Computed values

r2SCAN+D3(BJ) gives monoclinic Bi2AsSe2 (C2/m) (at 2 GPa) (remark: doubtful: the gap is so narrow that the bands may be crossed or inverted) a calculated band gap of 0.11 eV.

BLYP predicts that hexagonal VTaCO (P-6m2) has a calculated band gap of 0.00 eV.

DD-RSH-CAM with spin-orbit coupling predicts that sulvanite-type Cu3TaSe4 (P-43m) has a calculated band gap of 2.87 eV. Measurements on it find a band gap of 2.43 eV (powder, optical absorption).

HSE06 gives monoclinic InPa(BO3)2 (C2/c) a calculated band gap of 3.03 eV.